We ran DD-r2SCANH on KAlO2 [Pna21] (on the lattice of AgAlO2) and found that its calculated smallest direct gap is 8.502 eV. When Rb2LiIrBr6 [P-3m1, No. 164] (+2.4% biaxial strain in the (11-20) plane) is calculated with DFT-LDA, the calculated smallest direct gap is 1.488 eV. We ran HISS on AuSnAs [C2, No. 5] and found that its calculated smallest direct gap is 1.068 eV and its hole mass (harmonic mean over directions) is 0.204 m_e. When Au2As2SeS [Pc] is calculated with DFT-LDA, the calculated smallest direct gap is 0.623 eV. We ran HSE06+D3(BJ) on SNF [P-421c] (at 3 GPa) and found that its calculated smallest direct gap is 5.059 eV. When Na2Li2SnO4 [C2/m] (+3% uniaxial strain along [100]) is calculated with WC, the calculated smallest direct gap is 2.206 eV. We ran HSE06 hybrid DFT on BaGeF4 [Amm2, No. 38] and found that its calculated smallest direct gap is 6.038 eV. We ran evGW@r2SCAN on K2GaH5 [P4/mmm, No. 123] (on the lattice of K2AlH5) and found that its calculated smallest direct gap is 4.435 eV. When the (0 1 0) surface plane of ordered Hg0.5Zn0.5S [Pmc21, No. 26] (20.7 Å film) is calculated with HSE06 hybrid DFT, the calculated smallest direct gap is 1.829 eV. We ran HSE06 hybrid DFT on the (0001) surface plane of CdO (cadmium(II) oxide) [P63/mmc, No. 194] (9.5 Å film) and found that its calculated smallest direct gap is 1.646 eV. Experimentally, CdO (Fm-3m) has a smallest direct gap of 2.22 eV (polycrystal, optical, degenerate n-type, annealed at 800 C, Burstein-shifted, photocurrent spectroscopy). We ran r2SCAN+D3(BJ) on V2S5 (divanadium pentasulfide) [Pmmn, No. 59] and found that its calculated smallest direct gap is 0.755 eV. When K2LaNb5O15 [P4/mbm, No. 127] is calculated with GW (G0W0 from r2SCAN), the calculated smallest direct gap is 3.634 eV. We ran HSEsol on ordered Ga0.2Al0.8P0.2Sb0.8 [R3m, No. 160] and found that its calculated smallest direct gap is 0.752 eV. We ran DD-r2SCANH on C7H6ClNO2 [P-1, No. 2] and found that its calculated smallest direct gap is 6.466 eV. When ZnSe (zinc(II) selenide) [R3m, No. 160] (+2% biaxial strain in the (0001) plane) is calculated with HSE06 hybrid DFT, the calculated smallest direct gap is 2.160 eV, the energy relative to the unstrained cell is 7.172 meV/atom and the mean in-plane stress, positive in tension is 2.409 GPa. When unstrained ZnSe (F-43m) is measured, the band gap is 2.67 eV (300 K, direct). We ran optB86b-vdW on the (11-20) surface plane of LiAuH2 [R-3m, No. 166] (11.0 Å film) (remark: doubtful: the k-points may have missed a band edge, or a crossing of bands) and found that its calculated smallest direct gap is 1.393 eV. We ran DFT-LDA on BiAlO3 [Cm, No. 8] and found that its calculated smallest direct gap is 2.388 eV. When Cs2SiCl6 [Fm-3m, No. 225] is calculated with HSE06 hybrid DFT, the calculated smallest direct gap is 4.895 eV. When CaZrF6 (calcium hexafluorozirconate) [R-3, No. 148] is calculated with HSE06 hybrid DFT, the calculated smallest direct gap is 9.255 eV. When SrCaNI [P-3m1, No. 164] (-0.5% biaxial strain in the (0001) plane) is calculated with mTASK, the calculated smallest direct gap is 3.567 eV. When ordered Cd0.5Mg0.5S0.5Se0.5 [P-4m2, No. 115] is calculated with HSE06 hybrid DFT, the calculated smallest direct gap is 2.694 eV. When SrCrO4 (strontium chromate) [I41/a, No. 88] is calculated with HSE06 hybrid DFT, the calculated smallest direct gap is 4.085 eV. We ran r2SCAN meta-GGA on ordered Cd0.5Zn0.5S0.5Se0.5 [Pm, No. 6] and found that its calculated smallest direct gap is 1.449 eV. As measured, Cd0.5Zn0.5S0.5Se0.5 (wurtzite, P63mc) has a band gap of 2.43 eV (film, 300 K, optical transmission). When ordered Hg0.125Zn0.875S0.875Se0.125 [P3m1, No. 156] is calculated with HSE06 hybrid DFT, the calculated smallest direct gap is 1.201 eV and the median energy of the optical transitions is 6.947 eV. We ran HSE06 hybrid DFT on ordered Ba1.5Ca0.5HfO4 [P-3m1, No. 164] (on the lattice of Ba3CaGe2O8) and found that its calculated smallest direct gap is 5.473 eV. When In2AlN3 [P-3m1, No. 164] (at 9 GPa) is calculated with r2SCAN meta-GGA, the calculated smallest direct gap is 2.000 eV. When C4Br2F6Te [C2/c, No. 15] (at 6 GPa) is calculated with rVV10, the calculated smallest direct gap is 1.890 eV. We ran DSH on ordered Ga0.5Al0.5BN2 [R3m, No. 160] (+0.5% biaxial strain in the (0001) plane) and found that its calculated smallest direct gap is 5.734 eV. We ran r2SCAN0 on stannite-type Cu2HgSnTe4 and found that its calculated smallest direct gap is 1.274 eV. When α-arsenic tritelluride is calculated with GLLB-SC, the calculated smallest direct gap is 0.803 eV. Experimentally, it has a band gap of 1.0 eV (monoclinic, 0 K). When C3H6N10O3 [P1, No. 1] (at 2 GPa) is calculated with DD-r2SCANH, the calculated smallest direct gap is 3.549 eV. When ordered Mg0.2Hg0.4Zn0.4Te [I-4m2, No. 119] is calculated with HSE06 hybrid DFT, the calculated smallest direct gap is 1.122 eV.